First-principles data

MnCuNaSe<sub>3</sub> (P2<sub>1</sub>/m) | r²SCAN | magnetisation 0.30 T | spin polarisation at Fermi level 71 %
PaNa<sub>3</sub>Se<sub>4</sub> (Cmmm) | r²SCAN+rVV10 shifted to the HSE06 gap | refractive index at 589 nm (along a) 2.37 | refractive index at 589 nm (along b) 2.73 | refractive index at 589 nm (along c) 2.68
C (Fd-3m), P<sub>C</sub>-C<sub>i</sub> associate | HSE06 (remark: P_C–C_i(0) is lower with its parts further apart; the host may rearrange around P_C–C_i(-1)) | metastable transition level above valence band (0/-1) 2.08 eV | metastable transition level below conduction band (0/-1) 3.23 eV
Hg<sub>3</sub>Bi<sub>2</sub>S<sub>2</sub>Cl<sub>8</sub> (C2/m) | PBE | computed band gap 2.8 eV; vs experiment: optical gap = 3.26 eV (at an unstated temperature, by optical measurement)
V<sub>2</sub>TiSe<sub>4</sub> (C2/m), (20-1)-oriented surface, Se-terminated, with VSe beneath | r²SCAN | tensile surface stress averaged over directions 0.7 N/m
tetragonal Ho<sub>2</sub>Ge<sub>2</sub>O<sub>7</sub> | r²SCAN shifted to the HSE06 gap | refractive index at 589 nm (across c) 1.85 | refractive index at 589 nm (along c) 1.83
GeBi2Sb2Te7 (P-3m1) | rev-vdW-DF2 | computed band gap 0.2 eV
In<sub>6</sub>ZrSc<sub>5</sub> (Immm) | r²SCAN | mean Bader basin volume (Sc) 13.7 Å³ | mean Bader basin volume (Zr) 20.0 Å³ | mean Bader basin volume (In) 29.7 Å³
YRaKB<sub>6</sub>O<sub>12</sub> (R3) | HSE06 | computed least direct gap 6.95 eV | computed band gap with spin-orbit coupling 6.85 eV | computed least direct gap with spin-orbit coupling 6.95 eV
Ca3Ir2Zn3 (Pnma) | r²SCAN | computed band gap 0.0 eV
ordered In<sub>1.5</sub>Ga<sub>0.5</sub>F<sub>3</sub> (Fmmm) | r²SCAN with spin–orbit coupling | valence spin splitting 0.00 meV | valence spin splitting coefficient α 0.00 eV Å | conduction spin splitting 0.00 meV | conduction spin splitting coefficient α 0.00 eV Å
Na<sub>3</sub>AsS<sub>3</sub> (P2<sub>1</sub>3), As<sub>S</sub> defect | HSE06 | transition level above valence band (+3/+2) 0.21 eV | transition level below conduction band (+3/+2) 3.22 eV | transition level above valence band (+2/+1) 0.41 eV | transition level below conduction band (+2/+1) 3.02 eV | transition level above valence band (+1/0) 1.47 eV | transition level below conduction band (+1/0) 1.96 eV
2H delafossite GaCuO<sub>2</sub>, neutral V<sub>Ga</sub> defect, at the Ga-rich extreme | r²SCAN | unrelaxed formation energy 7.80 eV
ZnRh<sub>2</sub>Ba (R3m) | r²SCAN | width of hyperbolic range 0.00 eV | mean interband ε2 from 800 to 2500 nm 21
ZrSb4O12 (I4/mmm) | r²SCAN | electron effective mass 0.42 electron masses
GaPdRhCa<sub>2</sub> (Imm2) | AM05 | density of states within about 0.2 eV of the Fermi level 0.433 states/eV per atom
IrRuScSi (F-43m), 99Ru Mössbauer resonance | r²SCAN | isomer shift against Ru metal (Ru) -0.57 mm/s | quadrupole coupling (Ru) 0.00 mm/s
PdAgF<sub>6</sub> (P-1), (100)-oriented surface, F-terminated, with 2 F beneath, from the bulk band edges | r²SCAN | surface electron affinity 8.4 eV
RhK<sub>2</sub>CsCl<sub>6</sub> (R-3), at p = 6 GPa | HSE06+BSE | energy of the lowest bright exciton 2.995 eV
Ru<sub>2</sub>VTi (Fm-3m) | r²SCAN | mean spins with what they induce (V) 0.61 μB
ErSeO<sub>3</sub>F (P2<sub>1</sub>/c), at T = 600 K | r²SCAN | frequency below which heat is carried (50%) 51 cm-1 | frequency below which heat is carried (90%) 227 cm-1
ScTe (P6<sub>3</sub>/mmc) | WC | density of states within about 0.2 eV of the Fermi level 0.612 states/eV per atom
C<sub>12</sub>H<sub>15</sub>ClN<sub>2</sub>O<sub>5</sub> (P-1) | r²SCAN+rVV10 | electrons per atom (filled shells, C 2p) 2.7 | band centre from the valence band top (filled shells, C 2p) -5.28 eV | electrons per atom (filled shells, H 1s) 0.5 | band centre from the valence band top (filled shells, H 1s) -6.90 eV | electrons per atom (filled shells, O 2p) 4.9 | band centre from the valence band top (filled shells, O 2p) -3.98 eV
VAu7 (Fm-3m) | r²SCAN | nearest neighbours (Au–Au) 2.91 Å | nearest neighbours (V–Au) 2.91 Å